YIrSn2 (space group Cmcm) by r²SCAN => convex hull distance ΔE_hull 33 meV per atom, cohesive energy of the solid 5.13 eV/atom, density of states at the Fermi level 0.41 per eV per atom, unenhanced Sommerfeld coefficient γ 3.88 mJ/(mol K²), crystallographic density D_x 9.85 g/cc, formation enthalpy with spin-orbit coupling -0.678 eV/atom
Y2HfZrP4 (space group P2/m) by r²SCAN => convex hull distance ΔE_hull 18 meV per atom, cohesive energy of the solid 5.90 eV/atom, density of states at the Fermi level 0.38 per eV per atom, unenhanced Sommerfeld coefficient γ 7.12 mJ/(mol K²), crystallographic density D_x 5.86 g/cc, formation enthalpy with spin-orbit coupling -1.668 eV/atom
MnFeZn2 (space group Cmmm) by r²SCAN => convex hull distance ΔE_hull 37 meV per atom, cohesive energy of the solid 2.75 eV/atom, density of states at the Fermi level 0.54 per eV per atom, unenhanced Sommerfeld coefficient γ 5.12 mJ/(mol K²), crystallographic density D_x 7.67 g/cc
CeAgAs2 (space group P4/nmm) by r²SCAN => convex hull distance ΔE_hull 6 meV per atom, cohesive energy of the solid 4.05 eV/atom, density of states at the Fermi level 0.87 per eV per atom, unenhanced Sommerfeld coefficient γ 8.20 mJ/(mol K²), crystallographic density D_x 7.62 g/cc; vs lab value: CeAgAs2 (Pbcm): Sommerfeld coefficient = 50 mJ/(mol K²) (in the antiferromagnetic state, at a low temperature, from the heat capacity, on a single crystal)